crystal; space group; system; method; result; expt.
ordered Ge₀.₂₅Si₀.₇₅O₂; Cmmm, orthorhombic; -; r2SCAN; "softest optical mode frequency at q = 0 (negative if unstable) 216.2 cm⁻¹; directionally averaged linear coefficient of thermal expansion (CTE) at room temperature 4.170 ppm/K; Grüneisen coefficient at a temperature of 300 K 1.235; molar heat capacity at constant pressure and 300 K 43.62 J/(mol K); third-law entropy at 298.15 K 26.916 J/(mol K)"; -
AlSiO₃; P-31m, trigonal; -; r2SCAN; "vibrational entropy at 50 K 1.0 J/(mol K); vibrational entropy at 100 K 6.0 J/(mol K); vibrational entropy at 200 K 27.5 J/(mol K); vibrational entropy at 298 K 53.0 J/(mol K); vibrational entropy at 600 K 119.0 J/(mol K); vibrational entropy at 1000 K 177.0 J/(mol K)"; -
Ba₇Ga₄Sb₉; Pmmn, orthorhombic; -; r2SCAN+rVV10; "energy above the convex hull 0.0 meV atom⁻¹; cohesive energy of the solid 3.61 eV per atom; D(EF) 0.03 per eV per atom; unrenormalized Sommerfeld coefficient γ0 1.4 mJ/(mol K²); crystallographic density Dx 5.54 g/cm3; formation energy with SOC -0.969 eV per atom"; density = 5.58 g/cm³ (orthorhombic, calculated from X-ray cell)
Y₆P₃TeS₂; C2/m, monoclinic; -; r2SCAN; "energy above the convex hull 39 meV atom⁻¹; cohesive energy of the solid 5.58 eV per atom; D(EF) 0.33 per eV per atom; unrenormalized Sommerfeld coefficient γ0 9.4 mJ/(mol K²); crystallographic density Dx 4.83 g/cm3; formation energy with SOC -1.994 eV per atom"; -
NiPt₄Cu₃; I4/mmm, tetragonal; -; r2SCAN; "energy above the convex hull 20 meV atom⁻¹; cohesive energy of the solid 5.03 eV per atom; D(EF) 0.67 per eV per atom; unrenormalized Sommerfeld coefficient γ0 12.64 mJ/(mol K²); crystallographic density Dx 15.97 g/cm3; formation energy with SOC -0.138 eV per atom"; -
2H-NbS₂; -; +1.2% biaxial strain in the (0001) plane; PBEsol+DMFT; Sommerfeld coefficient γ 8.556 mJ/(mol K²); NbS2 (P63/mmc): Sommerfeld coefficient = 18.39 mJ/(mol K²) (below 10 K, from the heat capacity, on a polycrystal)
Hf₂V₂C₃N; Pmmm, orthorhombic; -; PBEsol+DMFT; Sommerfeld coefficient γ 8.440 mJ/(mol K²); -
Ir₂PdZn₈; Cmmm, orthorhombic; -; r2SCAN; "energy above the convex hull 95 meV atom⁻¹; cohesive energy of the solid 2.97 eV per atom; D(EF) 0.38 per eV per atom; unrenormalized Sommerfeld coefficient γ0 9.9 mJ/(mol K²); crystallographic density Dx 10.32 g/cm3; formation energy with SOC -0.223 eV per atom"; -